Simulation summary

- zircon-type CaCrO4, Ca_i defect: r2SCAN with HSE06 band edges (remark: further charges may be stable) (+2/+1) thermodynamic transition level above the valence band edge 2.46 eV, (+2/+1) thermodynamic transition level below the conduction band edge 1.23 eV, (+1/0) thermodynamic transition level above the valence band edge 3.11 eV, (+1/0) thermodynamic transition level below the conduction band edge 0.58 eV
- Ba4OI6 in No. 186: r2SCAN+rVV10 bandgap pressure coefficient αP -19.1 meV/GPa, calculated dE_g/d ln V 0.49 eV, calculated hydrostatic deformation potential of the lowest direct gap (dE/d ln V) 0.40 eV, bulk modulus 25.8 GPa
- CaV2(P2O7)2 in P-1: r2SCAN+U elastic tensor component C11 159 GPa, elastic tensor component C12 53.9 GPa, elastic tensor component C13 54.6 GPa, elastic tensor component C22 192 GPa, elastic tensor component C23 58.5 GPa, elastic tensor component C33 123 GPa
- RbEuPO4 in No. 62: r2SCAN meta-GGA E_hull 0.0 meV per atom, cohesion energy 5.35 eV atom⁻¹, density ρ 5.37 g cm⁻³
- SmScSi in I4/mmm: r2SCAN meta-GGA L* (CIELAB colour) 75, a* value 2, yellowness (b*) 3, C* 4
- intermetallic W3Al4 in No. 139, same cell size and shape as W3Si4: HSE06 hybrid DFT density of electronic states g(E) within roughly 0.2 eV on either side of the Fermi level 0.487 states/eV per atom
- intermetallic Ti3Pd4Sn in No. 51: r2SCAN meta-GGA Bader partial charge averaged over Ti sites 1.32 e, Bader partial charge averaged over Pd sites -1.04 e, Bader partial charge averaged over Sn sites 0.19 e
- CdSnTeO6 in No. 149: BEEF-vdW electron effective mass 0.24 mₑ
- double perovskite Sr2LaBiO6: r2SCAN meta-GGA calculated direct band gap 2.79 eV, calculated band-gap energy (incl. SOC) 2.52 eV
- Zr2TiS3Cl3 in No. 59: r2SCAN+rVV10 volume per atom 21.8 Å3/atom
- Sr3In in P4/mmm: DFT (PBEsol) volume per atom 42.2 Å3/atom
- rhombohedral Bi in No. 166: HSE06+D3, on the crystal relaxed again in that (remark: relaxed again to a volume 8% smaller than its ground state's) isotropic shear modulus 25.6 GPa, isotropic Young's modulus 64.9 GPa, ν (polycrystalline) 0.266, stiffness matrix element C11 98.2 GPa, stiffness matrix element C12 27.1 GPa, stiffness matrix element C13 31.7 GPa; vs measured: shear modulus = 12.4 GPa (rhombohedral), Young's modulus = 31.9 GPa (293 K), Poisson's ratio = 0.33 (polycrystal, 295 K), C11 = 62.3 GPa (trigonal, single crystal, 298 K), C12 = 24.9 GPa (single crystal, 295 K), C13 = 24.5 GPa (single crystal, 300 K)
- Ba10Cu5O17 in Immm, double counting: following, bands: r2scan, kelvin: 600: r2SCAN+DMFT at 600 K, paramagnetic energy gap from paramagnetic DMFT 0.0 eV, DMFT mass enhancement 1/Z 1.23, electronic specific heat coefficient γ per formula unit from dynamical mean-field theory 14.7 mJ/(mol K²), long-time local moment from DMFT 0.14 Bohr magnetons, DMFT instantaneous local magnetic moment 0.939 Bohr magnetons
- Ba2NiTeO6 in No. 166: r2SCAN+U avg. spin mag. moment per Ni (own + induced) 2 Bohr magnetons
- B4C in No. 8: r2SCAN meta-GGA bandgap pressure coefficient αP -2.8 meV/GPa, calculated dE_g/d ln V 0.69 eV, calculated hydrostatic deformation potential of the lowest direct gap (dE/d ln V) -0.64 eV, bulk modulus 245 GPa; vs measured: B4C (R-3m): bulk modulus = 255 GPa
- intermetallic ScFe2 in No. 227: r2SCAN meta-GGA bare conduction-electron plasma energy Ep 3.61 eV, lowest bulk plasmon energy 9.21 eV, −Re(ε)/Im(ε) at a wavelength of 633 nm 0.13, percentage of solar radiation absorbed by an opaque slab 42 %, daylight transmission at 10 nm thickness 22 %, avg. Im ε_inter for λ from 800 to 2500 nm 36
- LaPt3B in P4mm: r2SCAN meta-GGA (remark: metallic, and in good metals electrons carry most of the heat) electronic contribution to the thermal conductivity at 300 K (Wiedemann–Franz law) 85 W/(m·K), Pugh's ratio B/G 2.78, longitudinal acoustic velocity 4.23 km s⁻¹, vt 2.09 km s⁻¹, Debye velocity 2.34 km s⁻¹, θ_Debye 272 K, minimum lattice contribution to the thermal conductivity 0.71 W/(m·K)
- intermetallic V5Mn4Co in No. 123: r2SCAN meta-GGA plasma frequency ωp 3.46 eV, Fermi velocity vF (rms) 3.48 ×10⁵ m/s, ρ·λ 16.5 ×10⁻¹⁶ Ω m², lowest plasma frequency ωp 2.61 eV, maximum plasma frequency 3.81 eV, figure of merit ρλ along the optimal transport axis 14.1 ×10⁻¹⁶ Ω m²
- LaCeO2I2 in No. 99: r2SCAN+rVV10 magnetization M 0.17 μ_B/atom
- crystalline Hf3WC4 gate electrode on a-ZrO2: r2SCAN meta-GGA (remark: a learned potential made the glass) vacuum WF of the gate electrode with the dielectric removed 3.205 eV, ideal work of separation with unrelaxed surfaces 2.331 J m-2
- manganese germanide (Mn2Ge) in No. 194, -2% [0001] uniaxial strain: mBEEF density of electronic states g(E) within roughly 0.2 eV on either side of the Fermi level 0.477 states/eV per atom, spin polarisation of the electronic states near the Fermi level -12.40 %, maximum local spin moment 3.320 Bohr magnetons
- Sr2Ag3InSn4 in P-4m2: r2SCAN meta-GGA interband contribution to ε2 at 0.5 eV 31, interband contribution to ε2 at 0.75 eV 23, interband contribution to ε2 at 1 eV 16, interband contribution to ε2 at 1.25 eV 16, interband contribution to ε2 at 1.5 eV 17, interband contribution to ε2 at 2 eV 19
- cobalt nickel silicide (CoNiSi) in No. 194: WC (remark: doubtful: it includes the strain energy of another functional's geometry) formation energy -0.47 eV atom⁻¹
- C8H16N2O8S2 in No. 2: HSE06+D3 calculated smallest direct gap 4.797 eV
- yttrium iridium silicide (YIr2Si4) in No. 62: r2SCAN meta-GGA reflectivity (450 nm) 43 %, reflectivity (550 nm) 42 %, reflectivity (633 nm) 41 %, reflectivity (650 nm) 41 %
- V4Mn2C5 in C2/m: r2SCAN meta-GGA magnetization M 0.00 μ_B/atom
- D022 WNi3: AM05 formation energy -0.11 eV atom⁻¹
- CdSn4Se5 in I4/m: DFT (PBEsol) B0 55 GPa
- Li2Zn3Ge3O4N4 in P-4: HSE06 hybrid DFT formation energy -1.08 eV atom⁻¹
- Y3MnB7 in Cmcm: r2SCAN meta-GGA Bader partial charge averaged over Y sites 1.63 e, Bader partial charge averaged over Mn sites 0.63 e, Bader partial charge averaged over B sites -0.79 e
- cesium lithium beryllium chloride (CsLiBeCl4) in No. 11: r2SCAN+rVV10 shifted to the HSE06 gap photon energy at which the direct absorption coefficient reaches 1 μm⁻¹ 7.49 eV, calculated optical absorption onset relative to Eg 0.66 eV, photon energy at which the direct absorption coefficient reaches 10 μm⁻¹ 7.97 eV, absorption coefficient at 589 nm from direct transitions 0.00 per μm, ideal solar conversion efficiency of a 0.5 micron thick PV cell without phonon-assisted absorption 0.0 %
- zinc platinum oxide (ZnPt2O3) in No. 119, temperature: 300: r2SCAN meta-GGA maximum directional lattice thermal conductivity at 300 K from the Boltzmann transport equation with r2SCAN 45.65 W/(m·K), r2SCAN-BTE orientationally averaged lattice thermal conductivity at 300 K in the isotopically pure limit 37.57 W/(m·K), four-phonon contribution to the total scattering rate of heat-carrying phonons at 300 K (BTE, r2SCAN) 8.1 %, phonon MFP at 50% of cumulative κL at 300 K from the Boltzmann transport equation with r2SCAN 70.4 nm, κph,a (300 K, r2SCAN BTE) 45.65 W/(m·K), b-axis κl at T = 300 K obtained by solving the BTE with the r²SCAN functional 45.65 W/(m·K)